formula	cell volume V (measured) [Å³]
TmMn2 (MgZn2 type, P63/mmc, 12 atoms per cell, X-ray powder diffraction)	203.7
AsH9C6O6 (R3c, hexagonal axes, 132 atoms per cell, diffraction)	1455
HoGa3 (P63/mmc, 24 atoms per cell, diffraction)	450.7
CsNiF3 (9L perovskite, BaRuO3 type, R-3m, hexagonal axes, Z = 9, metastable high-pressure form I)	731.4
Ag2BaGeSe4 (I222, 16 atoms per cell)	423.6
Au2MnAl (L21, Fm-3m, Z = 4, 298 K)	257.3
CeFe4Al8 (CeMn4Al8 type, I4/mmm, Z = 2)	398.8
Mn2Sb (Cu2Sb type, P4/nmm, Z = 2)	109.2
Fe3C (Pnma, 16 atoms per cell, diffraction)	154.3
CdBiSe2Br (Pnma, Z = 4, 293 K, diffraction)	542.7
RhCr3 (A15, Pm-3n, 8 atoms per cell, annealed at 1020 C for 450 h)	102.1
Pt2Si (I4/mmm, 6 atoms per cell)	91.42
GdNi2Ge2 (CeAl2Ga2 type, I4/mmm, Z = 2)	161.5
Co (α, hcp, P63/mmc, 2 atoms per cell)	22.01
PrSi2Ni2 (I4/mmm, 10 atoms per cell, diffraction)	157.2
Ge (diamond, Fd-3m, 8 atoms per cell, 290 K)	180.4